## cubic double perovskite Ba2ScTaO6
DFT-r2SCAN results
lowest optical phonon at the zone centre (negative if imaginary): 112.5 cm⁻¹
mean lattice thermal conductivity at 300 K: 7.556 W/(m K)
mean lattice thermal conductivity at 300 K with a single isotope of each element: 7.586 W/(m K)

## ZrCr2/Ge (111)
DFT-r2SCAN results
interface energy: -0.18 J/m²

## amorphous TiO2, S_O center, ⟨…⟩ over sites
DFT-r2SCAN results
remark: the same calculation in HSE06 failed its lab check; a learned potential made the glass
transition level above valence band (+2/+1): 2.61 eV
transition level above valence band (+1/0): 1.28 eV
transition level above valence band (0/-1): 2.87 eV
transition level above valence band (+2/0): 1.95 eV

## ScAl3N4 (Amm2)
HSE06+BSE results
binding energy of the lowest direct exciton: 0.292 eV
refractive index at 589 nm with excitons: 2.370

## Ta2MnAl3(12-32) surface (R-3m)
DFT-r2SCAN results
surface energy: 2.29 J/m²

## ordered MgSe0.5Te0.5 (P3m1), under biaxial strain of -1.5% in the (0001) plane
DFT (LDA) results
volume: 28.2 Å³ per atom

## a-Ge0.5Hf0.5O1.45N0.36–GaN interface
r2SCAN with hybrid band edges results
remark: a learned potential made the glass; this method failed a lab check: barrier for electrons
electron barrier: 1.404 eV

## Ba8PdAu2N (Cmmm)
DFT-r2SCAN results
plasma frequency: 1.53 eV
rms Fermi velocity: 2.21 ×10⁵ m/s
resistivity times mean free path: 50.5 ×10⁻¹⁶ Ω m²
lowest plasma frequency: 1.46 eV
highest plasma frequency: 1.62 eV
resistivity times mean free path along best axis: 47.0 ×10⁻¹⁶ Ω m²

## ReTc2Se4 (P1)
DFT-r2SCAN results
states at Fermi level with spin-orbit coupling: 0.24 per eV per atom

## cubic CoSe2 (Pa-3)
r2SCAN+D3 results
volume: 16.6 Å³ per atom
expt.: volume 16.76 Å³/atom (diffraction)

## magnesium carbodiimide (MgCN2) (R-3m), -0.8% [11-20] uniaxial strain
DFT-PBEsol results
energy relative to the unstrained cell: 0.309 meV/atom
uniaxial stress, positive in tension: -0.974 GPa

## Cs3EuF7 (Cm)
r2SCAN shifted to the HSE06 gap results
refractive index at long wavelengths: 1.76
electronic permittivity: 3.11
refractive index at 589 nm: 1.57
birefringence at long wavelengths: 0.123
birefringence at 589 nm: 0.183
onset of direct absorption at 1 per μm: 0.85 eV